Compound & Space group & System & Functional & Remark & Result & experiment \\
\hline
BaSc$_2$Bi$_2$ & I4/mmm & - & r2SCAN+rVV10 & - & energy above hull 50 meV/atom; cohesive energy 4.01 eV/atom; states at Fermi level 0.50 per eV per atom; unenhanced Sommerfeld coefficient 5.90 mJ/(mol K²); density 6.60 g/cm³; formation energy with spin-orbit coupling -0.839 eV/atom & - \\
amorphous Al$_{0.68}$Hf$_{0.27}$La$_{0.05}$O$_{1.635}$ & - & - & r2SCAN+rVV10 & a learned potential made the glass & vibrational entropy at 300 K 1.92 k_B per atom; zero-point energy 81.7 meV/atom & - \\
CaHf$_4$N$_6$ & Cmcm & - & r2SCAN, harmonic & - & ratio of the lowest phonon gap's upper edge to its lower (1 if there is no gap) by r2SCAN 1.04; zero-point energy by r2SCAN 66.0 meV per atom; vibrational entropy at 298 K by r2SCAN 222 J/(mol K) & - \\
Na$_2$MoBr$_6$ & R-3 & - & r2SCAN+U+rVV10 & - & isochoric heat capacity (50 K) 101.7 J/(mol K); isochoric heat capacity (100 K) 170.1 J/(mol K); isochoric heat capacity (200 K) 207.9 J/(mol K); isochoric heat capacity (298 K) 216.9 J/(mol K); isochoric heat capacity (600 K) 222.3 J/(mol K); isochoric heat capacity (1000 K) 224.1 J/(mol K) & - \\
Zr$_2$BeAs & P2$_1$/m & - & r2SCAN & - & energy above hull 0.0 meV/atom; cohesive energy 5.40 eV/atom; states at Fermi level 0.46 per eV per atom; unenhanced Sommerfeld coefficient 4.36 mJ/(mol K²); density 6.50 g/cm³ & - \\
rutile VO2 & P42/mnm & +3% shear strain between [001] and [100] & PBEsol+DMFT & - & electronic heat capacity coefficient γ 21.135 mJ/(mol K²) & - \\
BaCu2SbAs & P4/nmm & - & r2SCAN & - & energy above hull 10 meV/atom; cohesive energy 3.62 eV/atom; states at Fermi level 0.38 per eV per atom; unenhanced Sommerfeld coefficient 4.45 mJ/(mol K²); density 7.01 g/cm³; formation energy with spin-orbit coupling -0.576 eV/atom & - \\
CoNi$_6$Pd & P4/mmm & - & r2SCAN & - & energy above hull 29 meV/atom; cohesive energy 4.57 eV/atom; states at Fermi level 0.95 per eV per atom; unenhanced Sommerfeld coefficient 17.84 mJ/(mol K²); density 9.62 g/cm³ & - \\
amorphous Si$_{0.37}$Ta$_{0.34}$Hf$_{0.29}$O$_{2.17}$ & - & - & r2SCAN+rVV10 & a learned potential made the glass & vibrational entropy at 300 K 2.23 k_B per atom; zero-point energy 82.1 meV/atom & - \\
filled skutterudite SrRu$_4$Sb$_{12}$ & - & - & r2SCAN & - & energy above hull 0.0 meV/atom; cohesive energy 3.75 eV/atom; states at Fermi level 0.43 per eV per atom; unenhanced Sommerfeld coefficient 17.3 mJ/(mol K²); density 7.92 g/cm³; formation energy with spin-orbit coupling -0.360 eV/atom & Sommerfeld coefficient = 10 mJ/(mol K²) \\
AgBi$_2$PdO$_6$ & R3 & - & r2SCAN & - & energy above hull 85 meV/atom; cohesive energy 3.63 eV/atom; states at Fermi level 0.20 per eV per atom; unenhanced Sommerfeld coefficient 4.6 mJ/(mol K²); density 8.64 g/cm³; formation energy with spin-orbit coupling -0.679 eV/atom & - \\
plumbous oxide (PbO) & Pnma & - & r2SCAN+rVV10 & - & isochoric heat capacity (50 K) 17.2 J/(mol K); isochoric heat capacity (100 K) 28.0 J/(mol K); isochoric heat capacity (200 K) 40.0 J/(mol K); isochoric heat capacity (298 K) 44.6 J/(mol K); isochoric heat capacity (600 K) 48.4 J/(mol K); isochoric heat capacity (1000 K) 49.4 J/(mol K) & PbO (red, P4/nmm): heat capacity = 10.94 cal/(mol K) (298 K) \\
Ba$_3$CaRhO$_6$ & R-3c & - & r2SCAN & - & isochoric heat capacity (50 K) 51 J/(mol K); isochoric heat capacity (100 K) 118 J/(mol K); isochoric heat capacity (200 K) 199 J/(mol K); isochoric heat capacity (298 K) 234 J/(mol K); isochoric heat capacity (600 K) 263 J/(mol K); isochoric heat capacity (1000 K) 271 J/(mol K) & - \\
Sr7Ca & Fm-3m & - & r2SCAN & - & energy above hull 14 meV/atom; cohesive energy 1.82 eV/atom; states at Fermi level 0.72 per eV per atom; unenhanced Sommerfeld coefficient 13.52 mJ/(mol K²); density 2.45 g/cm³ & - \\
Nb$_2$AuC & R-3m & - & PBEsol+DMFT & - & electronic heat capacity coefficient γ 5.412 mJ/(mol K²) & - \\
NbRhGa & P-62m & - & r2SCAN & - & energy above hull 26 meV/atom; cohesive energy 5.51 eV/atom; states at Fermi level 0.51 per eV per atom; unenhanced Sommerfeld coefficient 3.63 mJ/(mol K²); density 9.63 g/cm³ & - \\
Nb$_4$Fe$_5$Zn & P4/mmm & - & r2SCAN & - & energy above hull 133 meV/atom; cohesive energy 4.98 eV/atom; states at Fermi level 0.54 per eV per atom; unenhanced Sommerfeld coefficient 12.8 mJ/(mol K²); density 8.40 g/cm³ & - \\
NiCu(10-10) surface & P6$_3$/mmc & t$_{film}$ = 6.4 Å & PBEsol+DMFT & - & electronic heat capacity coefficient γ 18.250 mJ/(mol K²) & - \\
Y$_8$Cu & P-62m & - & r2SCAN & - & energy above hull 21 meV/atom; cohesive energy 4.13 eV/atom; states at Fermi level 0.51 per eV per atom; unenhanced Sommerfeld coefficient 10.71 mJ/(mol K²); density 4.69 g/cm³ & - \\
Y$_2$IrAuIn$_4$ & Amm2 & - & r2SCAN & - & energy above hull 20 meV/atom; cohesive energy 4.22 eV/atom; states at Fermi level 0.35 per eV per atom; unenhanced Sommerfeld coefficient 6.64 mJ/(mol K²); density 9.57 g/cm³; formation energy with spin-orbit coupling -0.683 eV/atom & - \\
YCrNbO$_6$ & Pc & - & PET-OMat, harmonic, on a structure that the potential relaxed and DFT didn't & - & ratio of the lowest phonon gap's upper edge to its lower (1 if there is no gap) by a learned potential 1; zero-point energy by a learned potential 66.7 meV per atom; vibrational entropy at 298 K by a learned potential 164.7 J/(mol K) & - \\
Ti$_4$ZnN$_2$ & Cmcm & - & PBEsol+DMFT at 600 K with a fixed double counting & - & magnetic ions' share of the states at the poorer edge of the gap by DMFT, taken as 0 if there is no gap or a wide band sets it 0.00 %; electronic heat capacity coefficient by DMFT 7 mJ/(mol K²) & - \\
ordered Sr$_{0.5}$Ca$_{0.5}$S & R-3m & - & r2SCAN & - & lowest optical phonon at the zone centre (negative if imaginary) 130.9 cm⁻¹; mean linear thermal expansion coefficient at 300 K 12.84 10⁻⁶/K; thermal expansion coefficient across the c axis at 300 K 13.06 10⁻⁶/K; thermal expansion coefficient along the c axis at 300 K 12.40 10⁻⁶/K; mean Grüneisen parameter at 300 K 1.426; heat capacity at constant pressure at 300 K 47.40 J/(mol K) & - \\
amorphous Ag$_{0.24}$Si$_{0.1}$Sb$_{0.13}$Se$_{0.53}$ & - & - & r2SCAN+rVV10 & a learned potential made the glass & vibrational entropy at 300 K 5.22 k_B per atom; zero-point energy 25.7 meV/atom & - \\